Simulation summary

With r2SCAN+rVV10, we obtain for Cd(OH)Br (R3m) a formation energy per atom of -1.2 eV atom⁻¹.
Calculations on PTe<sub>3</sub> (R-3m) with r2SCAN+rVV10 yield a formation energy per atom of 0.2 eV atom⁻¹.
Calculations on CrTe (F-43m) with DFT (r2SCAN) yield a formation energy per atom of -0.2 eV atom⁻¹.
With r2SCAN+rVV10, we obtain for CsLu<sub>2</sub>O<sub>3</sub>(OH) (I4mm) a formation energy per atom of -2.8 eV atom⁻¹.
Calculations on ScAlN<sub>2</sub> (P3m1) with r2SCAN+rVV10 yield a formation energy per atom of -1.7 eV atom⁻¹.
Calculations on YSF (P2<sub>1</sub>3) with r2SCAN+D4 yield a formation energy per atom of -3.3 eV atom⁻¹.
Calculations on U<sub>2</sub>CoSb<sub>4</sub> (P-4m2) with r2SCAN+rVV10 yield a formation energy per atom of -0.5 eV atom⁻¹.
With DFT (r2SCAN), we obtain for Na<sub>3</sub>In(PO<sub>4</sub>)<sub>2</sub> (C2/m) a formation energy per atom of -2.4 eV atom⁻¹.
With DFT (r2SCAN), we obtain for CuPSe<sub>3</sub> (P-31m) a formation energy per atom of -0.1 eV atom⁻¹.
Calculations on KCoO<sub>2</sub> (P4<sub>1</sub>2<sub>1</sub>2) with r2SCAN+U yield a formation energy per atom of -1.4 eV atom⁻¹.
With r2SCAN+rVV10, we obtain for Ba<sub>3</sub>Se<sub>2</sub>F<sub>2</sub> (I2<sub>1</sub>3) a formation energy per atom of -2.8 eV atom⁻¹.
Calculations on MnNiBe (P63/mmc) with DFT (r2SCAN) yield a formation energy per atom of -0.2 eV atom⁻¹.
With r2SCAN+rVV10, we obtain for KCrTe<sub>2</sub> (P-3m1) a formation energy per atom of -0.8 eV atom⁻¹.
Calculations on HfTiC (R3m) with DFT (PBEsol) yield a formation energy per atom of -0.7 eV atom⁻¹.
In experiments on YTaO4 (M' monoclinic, P2/c), the formation enthalpy is -2067 kJ/mol (powder, 298 K, oxide melt solution calorimetry with literature oxide enthalpies). Calculations on YTaO<sub>4</sub> (I-4m2) with DFT (r2SCAN) (remark: doubtful: it includes the strain energy of another functional's geometry) yield a formation energy per atom of -3.5 eV atom⁻¹.
With DFT (r2SCAN), we obtain for Pb2YbCl6 (C2/m) a formation energy per atom of -1.8 eV atom⁻¹.
With r2SCAN+rVV10, we obtain for Li<sub>3</sub>BiHgS<sub>4</sub> (Cm) a formation energy per atom of -0.9 eV atom⁻¹.
With DFT (r2SCAN), we obtain for NbNiAs (Pnma) a formation energy per atom of -0.6 eV atom⁻¹.
Calculations on BaSrAs<sub>2</sub> (P-62m) with r2SCAN+rVV10 yield a formation energy per atom of -1.3 eV atom⁻¹.
With rSCAN, we obtain for ScAlO<sub>3</sub> (R32) (remark: doubtful: it includes the strain energy of another functional's geometry) a formation energy per atom of -3.6 eV atom⁻¹.
Calculations on Sr<sub>2</sub>SiH (P2<sub>1</sub>/m) with DFT (r2SCAN) yield a formation energy per atom of -0.4 eV atom⁻¹.
With DFT (r2SCAN), we obtain for LuBe5 (P6/mmm) a formation energy per atom of -0.2 eV atom⁻¹.
With DFT (r2SCAN), we obtain for Ba2Ag2O (P-3m1) a formation energy per atom of -1.0 eV atom⁻¹.
With DFT (r2SCAN), we obtain for ScOs<sub>2</sub>O<sub>6</sub> (P2<sub>1</sub>/m) a formation energy per atom of -1.8 eV atom⁻¹.